Computed values

| Formula | Symmetry | Case | Functional | Remark | Result | expt. |
|---|---|---|---|---|---|---|
| CuYS₂ | P2₁2₁2₁ | - | r2SCAN | - | static relative permittivity 17 | - |
| GaRu₃Ge₂ | P4/mmm | - | r2SCAN | - | average QTAIM atomic volume of Ru 15.5 Å^3; average QTAIM atomic volume of Ga 11.0 Å^3; average QTAIM atomic volume of Ge 11.9 Å^3 | - |
| Al₄Pt₃CoY₂ | P-4m2 | - | r2SCAN | - | electronic density of states at the Fermi level N(EF) 0.61 per eV per atom | - |
| Al₄Ni₂YLa | Amm2 | - | r2SCAN | - | dNN(Ni–Al) 2.43 Å; dNN(Y–Ni) 2.92 Å; dNN(La–Ni) 2.95 Å | - |
| Y₄Te₂SeS₄ | C2/m | - | r2SCAN+rVV10 and r2SCAN | - | Fröhlich coupling constant α for electrons 1.55; electron-polaron binding energy Eb 44 meV; polaron-renormalized electron effective mass 0.78 m_e; dimensionless Fröhlich hole–phonon coupling constant 1.59; polaron binding energy for holes 43 meV; m* (hole polaron) 0.91 m_e | - |
| Ti5Mn | P4/mmm | - | r2SCAN | - | L* (CIELAB colour) 77; colour parameter a* -1; CIE b* -3; C* 3 | - |
| C4H5DyN2O7S | P21/c | - | r2SCAN+rVV10 | - | dNN(O–H) 0.98 Å; dNN(N–H) 1.01 Å; dNN(C–H) 1.07 Å; dNN(C–O) 1.26 Å; dNN(C–N) 1.32 Å; smallest carbon–carbon separation d_min 1.37 Å | - |
| Bi₂Sn₃In₂ | Pnnm | - | r2SCAN+rVV10 | elastically unstable | stiffness matrix element C44 -7.8 GPa; stiffness matrix element C55 3.1 GPa; stiffness matrix element C66 3.7 GPa | - |
| Ni₂O₅S | C2/m | - | r2SCAN+U | - | stiffness matrix element C11 121 GPa; stiffness matrix element C12 54.1 GPa; stiffness matrix element C13 51.9 GPa; stiffness matrix element C22 238 GPa; stiffness matrix element C23 59.5 GPa; stiffness matrix element C33 145 GPa | - |
| YAsSe | Pnma | p-type conduction | HSE06 + SOC | - | Seebeck coefficient at 600 K and a carrier concentration of 1e+18 cm⁻³ -51 uV/K; Seebeck coefficient at 600 K and a carrier concentration of 1e+19 cm⁻³ 48 uV/K; Seebeck coefficient at 600 K and a carrier concentration of 1e+20 cm⁻³ 55 uV/K; Seebeck coefficient at 600 K and a carrier concentration of 1e+21 cm⁻³ 69 uV/K | - |
| TiC₂O₆ | Pa-3 | - | a fit to the RPA's screening (on r2SCAN's bands) | - | screening parameter μ 1.29 Å⁻¹ | - |
| Zn₂Mg₃Ca₃ | P-62m | - | r2SCAN | - | dNN(Mg–Zn) 3.06 Å; dNN(Ca–Zn) 3.11 Å | - |
| La8P3S5 | R-3m | - | r2SCAN+rVV10 | - | hyperbolic spectral bandwidth Δ(ħω) 0.00 eV; average interband ε₂ between 800 and 2500 nm 1.2 | - |
| GeTe | R-3m | - | r2SCAN+rVV10 | - | elastic shear modulus 20.3 GPa; Young's modulus E 49.1 GPa; Poisson ratio (ν) 0.21; crystallographic density Dx 5.84 g/cm^3; universal anisotropic index 3.7 | GeTe (R3m): shear modulus 20 GPa (resonant ultrasound spectroscopy at room temperature), Young's modulus 50.9 GPa (resonant ultrasound spectroscopy at room temperature); GeTe (rhombohedral, R3m): Poisson's ratio 0.25 (ceramic, 300 K, derived from ultrasonic sound velocities), density 6.19 g/cm³ |
| VGeO₄ | I-4 | -3% uniaxial strain along [001], other dimensions held | HSE06 | - | nearest-neighbor distance averaged over all atoms 1.747 Å; shortest bond length from Ge to its first coordination sphere 1.743 Å; longest center-to-vertex distance in the Ge coordination polyhedron 1.743 Å | - |
| Rb₂CdSe₂O₆ | R-3m | oxygen self-interstitial, in the growth that favours it most | r2SCAN with HSE06 band edges | further charges may be stable | formation energy with the Fermi level at midgap 0.81 eV | - |